Compound	Space group	System	Functional	Remark	Result	lab value
Cs2TeF7	#15	-	r²SCAN	-	mean Bader basin volume (Cs) 35.8 Å³; mean Bader basin volume (Te) 10.4 Å³; mean Bader basin volume (F) 15.7 Å³	-
SbO(PO4)	#15	-	r²SCAN	-	electron Frohlich coupling 2.13; electron polaron binding 162 meV; electron polaron mass 0.96 m_e; mean longitudinal polar phonon 74 meV	-
Li4In7AlGe4Sb4	#160	-	r2SCAN+rVV10 with the gap of HSE06, with independent particles	-	film's extinction coefficient k at 365 nm 2.68; film's refractive index n at 365 nm 4.08	-
epsilon-In2S3	-	(10-10) in-plane biaxial strain of +1%	GGA-PBEsol	-	volume 22.2 Å³/atom	unstrained In2S3 (R-3c): volume 21.83 Å³/atom (diffraction)
ZrPd2Bi	#123	-	r²SCAN	-	wavelength (dip in reflectance) 520 nm; reflectance (dip in reflectance) 48 %	-
FeCo2Ni	#67	-	r2SCAN + spin-orbit coupling	-	orbital moments (spins along c, Ni) 0.041 μB	-
HfSSe	#12	under an applied pressure of 6 GPa	r2SCAN+D3(BJ)	-	hole mass (harmonic mean over directions) 0.378 m_e	-
Nb5B6	Cmmm	-	r2SCAN with the coupling to phonons	-	Sommerfeld coefficient γ in r2SCAN, with any correction for spin-orbit coupling 9.25 mJ/(mol K²)	-
WVSiGe3	#38	-	PET-OMAD-S (machine-learned potential)	-	bulk modulus 172 GPa	-
C20H30Cl2O2P2Pt	#2	-	r2SCAN+rVV10 shifted to the HSE06 gap	-	refractive index at long wavelengths 1.78; electronic permittivity 3.16; refractive index at 589 nm 1.82; birefringence at long wavelengths 0.177; birefringence at 589 nm 0.202; Abbe number 28	-
CaN6	#11	-	SOGGA11-X	-	theoretical band gap 6.57 eV	-
HfNi2As	#194	-	r²SCAN	-	mean Bader charge (Hf) 1.72 e; mean Bader charge (Ni) -0.53 e; mean Bader charge (As) -0.65 e	-
Cs3Cd2MnF9	P-3m1	-	r2SCAN+U	-	hole mass (in the ab plane) 2.4 m_e; hole mass (along c) 5.0 m_e	-
hexagonal Mg (10-10)/chalcopyrite CuBS2 (101) Schottky contact	-	-	r2SCAN+rVV10 with HSE06 band edges	this method failed a lab check: a barrier's change between two metals on one substrate	electron barrier 1.38 eV; hole barrier 1.35 eV	-
Ni2Cu3	R-3m	-	r²SCAN	-	interband ε2 (3 eV) 10; interband ε2 (5 eV) 4.6	-
WPd4Cu	#47	-	r²SCAN	-	plasma frequency 5.23 eV; rms Fermi velocity 5.42 ×10⁵ m/s; resistivity times mean free path 10.3 ×10⁻¹⁶ Ω m²; lowest plasma frequency 4.12 eV; highest plasma frequency 6.61 eV; resistivity times mean free path along best axis 6.80 ×10⁻¹⁶ Ω m²	-